Calculations on Ti2LaBa2O7 (I4/mmm) with PBEsol+DMFT at 600 K, paramagnetic yield an effective mass enhancement from dynamical mean-field theory of 1.5, a Sommerfeld coefficient γ per formula unit from DMFT of 17.4 mJ/(mol K²), a largest single-axis instantaneous local moment from dynamical mean-field theory of 1.25 Bohr magnetons, a largest dynamically screened local magnetic moment along a single axis in the paramagnetic phase (DMFT) of 0.2 Bohr magnetons and a paramagnetic DMFT band gap of 0.0 eV.
Experimentally, Ti2O3 (R-3c) has a band gap of 0.2 eV (corundum, optical conductivity). Calculations on corundum-type Ti2O3 (R-3c) with PBEsol+DMFT at 600 K, paramagnetic yield an effective mass enhancement from dynamical mean-field theory of 1.4, a Sommerfeld coefficient γ per formula unit from DMFT of 7.1 mJ/(mol K²), a largest single-axis instantaneous local moment from dynamical mean-field theory of 1.33 Bohr magnetons, a largest dynamically screened local magnetic moment along a single axis in the paramagnetic phase (DMFT) of 0.2 Bohr magnetons and a paramagnetic DMFT band gap of 0.0 eV.
Calculations on Co3Cs2S4 (Ibam) (double counting: fixed, kelvin: 600) with PBEsol+DMFT at 600 K with a fixed double counting, paramagnetic yield an effective mass enhancement from dynamical mean-field theory of 2.9, a Sommerfeld coefficient γ per formula unit from DMFT of 72.2 mJ/(mol K²), a largest dynamically screened local magnetic moment along a single axis in the paramagnetic phase (DMFT) of 1.5 Bohr magnetons and a largest single-axis instantaneous local moment from dynamical mean-field theory of 1.95 Bohr magnetons.